Computed values

Q: What does r2SCAN give for Na$_{6}$CaO$_{4}$ [P6$_{3}$mc, #186]?
A: The distance to the convex hull is 103 meV per atom, the atomisation energy per atom is 3.40 eV per atom and the mass per unit volume is 2.52 g cm⁻³.

Q: What does r2SCAN give for SrMg2Sn2 [P21/m]?
A: The ε$_{1}$ at 633 nm is 14 and the ε$_{2}$ at 633 nm is 18.

Task: estimate the r²SCAN+rVV10 result for BaAg4Br6 [I-42m].
Answer: distance to the convex hull 60 meV per atom, atomisation energy per atom 3.12 eV per atom and mass per unit volume 5.26 g cm⁻³

Task: estimate the r2SCAN result for BaZn$_{3}$(BO$_{3}$)$_{2}$F$_{2}$ [P$\bar{3}$, #147].
Answer: distance to the convex hull 12 meV per atom, atomisation energy per atom 5.23 eV per atom and mass per unit volume 5.10 g cm⁻³

Task: estimate the r2SCAN result for Fe$_{7}$Zn [I4/mmm, #139].
Answer: volume dependence of the magnetic moment, ∂ln m/∂ln V 0.57

Q: What does r2SCAN give for CuAlSeS [I2$_{1}$2$_{1}$2$_{1}$, #24] (at 600 K)?
A: The median mean free path Λ of thermal energy carriers is 60 nm, the median phonon group velocity (heat-carrying modes) is 2.6 km s⁻¹ and the median lifetime of heat-carrying phonons is 21 ps.

Q: What does HSE06 give for LiZrPtIn [F$\bar{4}$3m, #216]?
A: The formation energy is -0.9 eV per atom.

Task: estimate the r²SCAN+rVV10 result for the Nb(110) (Im$\bar{3}$m)/HfO$_{2}$(010) (Pbca) interface, fit 2 (remark: this method failed a lab check: work of separation).
Answer: work of separation W$_{sep}$ 2.77 J/m^2

Q: What does r²SCAN+rVV10 give for Sc$_{2}$ZnS [Cmcm, #63]?
A: The mass per unit volume is 4.25 g cm⁻³, the decomposition energy (negative if stable) is 22 meV per atom, the atomisation energy per atom is 4.56 eV per atom and the electronic density of states at the Fermi level N(E$_{F}$) is 0.58 per eV per atom.

Task: estimate the r²SCAN+SOC result for CaAu$_{2}$Al [P6$_{3}$/mmc, #194].
Answer: formation energy -0.7 eV per atom

In the lab, unstrained CaF2 (Fm-3m) shows a volume of 13.59 Å³/atom (diffraction).
Task: estimate the MACE-MPA-0 (machine-learned potential) result for CaF$_{2}$ [Fm$\bar{3}$m, #225] (-1.5% biaxial strain in the (110) plane).
Answer: V/N 14 A^3/atom

Q: What does r²SCAN+rVV10 shifted to the HSE06 gap give for Ba$_{2}$Cu$_{2}$ZrSe$_{5}$ [C2/m, #12]?
A: The theoretical absorption edge offset above E$_{g}$ is 0.28 eV, the threshold energy for direct absorption of 10 per micrometer is 2.23 eV, the linear absorption coefficient (direct transitions, 589 nm) is 5.2 per μm and the η$_{max}$ of an ideal 0.5 μm thick solar cell (direct transitions only) is 16.6 %.

Q: What does r2SCAN give for Ba2MgAg3Zn4 [P-4m2]?
A: The Ba 5d PDOS at E$_{F}$ (states/eV/Ba atom) is 0.92, the Ag 4d PDOS at E$_{F}$ (states/eV/Ag atom) is 0.031 and the Zn 3d PDOS at E$_{F}$ (states/eV/Zn atom) is 0.005.

Task: estimate the r2SCAN result for Ni3Ga2S2 [R-3m].
Answer: absorption cross section per unit volume of a small sphere in water from 400 to 700 nm 15 μm²/μm³ and absorption cross section per unit volume of a small sphere in water from 700 to 1350 nm 8.0 μm²/μm³

Q: What does HSE06 give for Sr$_{Rb}$ (site 2 of 2) in ordered Cs$_{0.2}$Rb$_{0.8}$I [R$\bar{3}$m, #166] (1 in 12) (remark: doubtful: it includes the strain energy of another functional's geometry)?
A: The substitutional energy is 1.3 eV.

Q: What does r²SCAN+rVV10 with HSE06 band edges give for CdZnTe$_{2}$(100) (P$\bar{4}$m2) [zincblende (110)] deposited on SrAl$_{4}$O$_{7}$(001) (C2/c)?
A: The valence band offset E$_{v}$(CdZnTe$_{2}$) − E$_{v}$(SrAl$_{4}$O$_{7}$) is 2.60 eV and the conduction band offset E$_{c}$(CdZnTe$_{2}$) − E$_{c}$(SrAl$_{4}$O$_{7}$) is -1.46 eV.